First-principles data

Formula  Space group  Case  experiment  Functional  Remark  Result
Zn4BiKO7  P63mc  -  -  r²SCAN shifted to the HSE06 gap  -  calculated absorption onset relative to the band gap 0.02 eV; direct absorption onset at α = 10 μm⁻¹ 2.16 eV; linear absorption coefficient (direct transitions, 589 nm) 9.6 per μm; photovoltaic efficiency limit of a 0.5 μm film from direct optical transitions 30.9 %
Mg8Cu2Au  C2/m  -  -  r2SCAN  -  bulk elastic modulus 54 GPa
V2MgO4  I41/a  inner-shell 1s electrons of O atoms  -  HSE06  -  EB measured from E_VBM 528.28 eV
Rb2SiCl6  Fm-3m  -  -  r²SCAN+rVV10  -  main component Vzz of the EFG tensor at Rb 0.00 ×10²¹ V/m²; main component Vzz of the EFG tensor at Si 0.00 ×10²¹ V/m²; main component Vzz of the EFG tensor at Cl 18.5 ×10²¹ V/m²; η of the EFG at Cl 0.00; absolute value of the nuclear quadrupole coupling constant of chlorine 36.4 MHz; position of the highest-frequency peak in the chlorine NQR spectrum 18.2 MHz
La3YRu8P8  P4/mmm  -  -  r2SCAN  -  electron occupation of the 5d subshell per lanthanum atom 2.1; lanthanum 5d band centre (filled states only, Fermi level at zero) -2.99 eV; electron occupation of the 4f subshell per lanthanum atom 0.2; lanthanum 4f band centre (filled states only, Fermi level at zero) -1.88 eV; electron occupation of the 4d subshell per yttrium atom 2.1; yttrium 4d band centre (filled states only, Fermi level at zero) -3.34 eV
L21 AlNi2Ta  -  -  a = 5.96 Å  r2SCAN  -  lattice constant a 5.935 Å; calculated density 10.34 g/cm3; mean NN distance 2.570 Å; smallest interatomic separation 2.570 Å
Ga4Sr  I4/mmm  -  -  r2SCAN  -  imaginary part of the interband dielectric function at 3 eV 23; imaginary part of the interband dielectric function at 5 eV 5.3
C13H16Ru  P212121  -  a = 7.83, b = 11.043, c = 12.354 Å (single crystal, 150 K, single-crystal X-ray diffraction, on the paper's own axes)  HSE06+D3  -  lattice constant a 7.761 Å; cell length b 10.95 Å; cell parameter along the c axis 12.17 Å; calculated density 1.756 g/cm3; mean NN distance 1.132 Å; shortest center-to-vertex distance in the C coordination polyhedron 1.080 Å
AuNiMn4N2 (11-20)  P-6m2  thickness t = 5.6 Å  -  HSE06  doubtful  workfunction 4.03 eV
monoclinic WCaSr2O6 (100)  -  -  -  r2SCAN  -  specific surface energy 1.28 J/m2
InPt2Ba2  C2/c  -  -  r2SCAN  -  magnetic moment 0.00 Bohr magnetons per atom
AgCrZr2  Fm-3m  -  -  r2SCAN  -  calculated density 7.17 g/cm3; energy relative to the most stable decomposition products 203 meV atom⁻¹; E_coh 4.30 eV atom⁻¹; electronic density of states at the Fermi level N(EF) 1.03 per eV per atom